DFT results

With r²SCAN, we obtain for AlCr4Mo (F-43m) a stiffness matrix element C11 of 363 GPa, a stiffness matrix element C12 of 178 GPa and a stiffness matrix element C44 of 116 GPa.
With r²SCAN, we obtain for BaLa2MgRu (P4/mmm) a stiffness matrix element C11 of 83.8 GPa, a stiffness matrix element C12 of 34.7 GPa, a stiffness matrix element C13 of 15.5 GPa, a stiffness matrix element C33 of 56.1 GPa, a stiffness matrix element C44 of 13.3 GPa and a stiffness matrix element C66 of 21.4 GPa.
Calculations on Mn2Ni5Co (P3m1) with r²SCAN yield a formation energy of 0.03 eV atom⁻¹.
With r²SCAN, we obtain for Fe2RbTe3 (Cmcm) a magnetic transition temperature (MFA) of 1570 K, a Weiss constant θ of -924 K, a magnon bandwidth of 261 meV and a maximum spin-wave velocity of 77 km s⁻¹.
With HSE06, we obtain for B2BaO6Y (C2/c) a calculated band gap in one spin channel of 7.23 eV.
Calculations on ordered K0.5Na1.5AgP (Pm) with r²SCAN yield an energy separation between the two highest valence bands of 0.07 eV.
With HSE06, we obtain for La3O8Os (P-1) a calculated min. direct gap of 1.44 eV.
Calculations on the (112) surface of Ta4GaB (P4/nbm) with r²SCAN yield a workfunction of 3.95 eV.
Calculations on amorphous Tm0.7La0.3O1.29N0.14 on GaN with r2SCAN with hybrid band edges (remark: a learned potential made the glass; this method failed a lab check: barrier for electrons; 4f levels left out) yield a conduction band offset (CBO, the insulator relative to the semiconductor) of 1.666 eV.
Calculations on Al6AsP5 (P-4m2) with WC yield a calculated minimum direct energy gap of 1.366 eV.
With r2SCAN+SOC, we obtain for holes in Bi4Ti3O12 (I4/mmm) a maximum PF/τ at 300 K of 3.6 ×10¹⁰ W/(m K² s), a maximum PF/τ at 600 K of 7.3 ×10¹⁰ W/(m K² s) and a maximum PF/τ at 900 K of 11 ×10¹⁰ W/(m K² s).
With r²SCAN, we obtain for AgAs2Tb (Pnma) an ε2^inter(3 eV) of 13 and an ε2^inter(5 eV) of 9.0.
With r2SCAN+rVV10, we obtain for Cl6GaTa (R-3) a number of electrons in occupied 4s states per Ga atom of 1.9, a DOS-weighted average of E − E_VBM over occupied Ga 4s states of -2.49 eV, a number of electrons in occupied 4p states per Ga atom of 0.8, a number of electrons in occupied 5d states per Ta atom of 3.3, a number of electrons in occupied 3p states per Cl atom of 5.3 and a DOS-weighted average of E − E_VBM over occupied Cl 3p states of -2.65 eV.
Calculations on AuBaIn2Sn (I4mm) with r²SCAN yield a volume-normalised absorption cross-section of a small spherical particle in water over 400–700 nm of 14 μm²/μm³ and a volume-normalised absorption cross-section of a small spherical particle in water over 700–1350 nm of 5.6 μm²/μm³.
Calculations on KO12Pb5Sc (Cm) with HSE06 yield a calculated Eg of 1.95 eV.
With r2SCAN+rVV10 shifted to the HSE06 gap, we obtain for C14H16N2 (P21/c) an optical absorption edge at 1 μm⁻¹ (direct transitions only) of 4.04 eV, a calculated onset–gap separation (E_onset − E_gap) of 0.02 eV, an optical absorption edge at 10 μm⁻¹ (direct transitions only) of 4.15 eV, an optical absorption coefficient for vertical transitions at a wavelength of 589 nm of 0.00 per μm and a limiting efficiency of a 0.5-micrometre-thick solar cell based on the direct absorption spectrum of 0.0 %.
Calculations on α-AgGaO2 (R-3m) with vdW-DF-cx yield an incompressibility of 153 GPa. Experiment gives it a bulk modulus of 169 GPa (3-layer polytype, powder, synchrotron XRD to 9.7 GPa).
With r2SCAN+rVV10 with HSE06 band edges, we obtain for a Mo monovacancy (VMo) in 2H-MoTe2 (P63/mmc) a number of unpaired electrons (q = +1) of 1, a number of unpaired electrons (q = 0) of 4, a number of unpaired electrons (q = -1) of 3 and a number of unpaired electrons (q = -2) of 2.
With r2SCAN+U+rVV10, we obtain for TlCuBr5 (C2/c) a ΔE_hull of 97 meV atom⁻¹, a mass density of 4.93 g/cm3 and a DFT+SOC formation energy of -0.417 eV atom⁻¹.
Calculations on NaNbO3 (Pna21) with r²SCAN yield a formation energy of -2.74 eV atom⁻¹. In experiments on NaNbO3 (orthorhombic, Pbcm), the formation enthalpy is -1287 kJ/mol (298 K).
Calculations on BrCl7Mn3 (P3m1) with r2SCAN+U+rVV10 yield a resistivity–mean free path product along the worst axis of 673 ×10⁻¹⁶ Ω m² and a spin polarization of the current of 100 %.
With r²SCAN, we obtain for AsBaFMn (P4/nmm) (calculated at 300 K) a size of cubic forces relative to harmonic forces in per cent for classical thermal motion of 21, a percent of heat-carrying phonon scattering due to four-phonon processes of 7 and a Wigner coherence term as a percentage of total κL of 1.
Calculations on Ca2Na3NpS6 (C2/m) with r²SCAN yield a ⟨q_Bader⟩(Na) of 0.87 e, a ⟨q_Bader⟩(Ca) of 1.51 e, a ⟨q_Bader⟩(Np) of 2.07 e and a ⟨q_Bader⟩(S) of -1.28 e.
With r²SCAN, we obtain for Ca3ScSn12 (P4/mmm) a DOS at EF with SOC of 0.33 per eV per atom.
With HSE06, we obtain for Au3Ba3P2 (Cmcm) a calculated Eg of 0.00 eV.
Calculations on Y2AuSi (Amm2) with r²SCAN (remark: metallic, and in good metals electrons carry most of the heat) yield a bulk-to-shear modulus ratio of 1.76, a vl of 4.68 km s⁻¹, a transverse sound velocity of 2.66 km s⁻¹, a vm of 2.95 km s⁻¹, a θD of 308 K and a minimum phonon thermal conductivity of 0.68 W/mK.
With r²SCAN, we obtain for VO(AsO4) (Pna21) a c-axis hole effective mass of 8.7 m_e, a hole effective mass along [100] of 12 m_e and a b-axis hole effective mass of 13 m_e.
Calculations on Ga4NbO8 (C2/m) with PBEsol+U, on the structure from r2SCAN yield a high-frequency dielectric constant ε∞ of 4.47.
With r2SCAN+SOC, we obtain for p-type conduction in NbO4Y (P2/c) a max. power factor/τ (Seebeck magnitude ≥ 100 μV/K, T = 300 K) of 6.2 ×10¹⁰ W/(m K² s).
Calculations on N8Ni3Sr8 (C2/m) with r²SCAN yield a ΔE_hull of 92 meV atom⁻¹, an energy of cohesion of 4.13 eV atom⁻¹ and a mass density of 4.64 g/cm3.
With r2SCAN+rVV10, we obtain for Ti3NbC4 (R-3m) a highest ⁹³Nb NQR transition frequency ν_NQR of 2.03 MHz.
With r2SCAN+rVV10 shifted to the HSE06 gap, we obtain for Ba2Rb3Te6U (C2/m) a 589 nm index of refraction with vibration direction nearly normal to (001) of 2.39, a refractive index n along [010] at λ = 589 nm of 2.54 and a refractive index at 589 nm for light polarized at 3° to a of 2.67.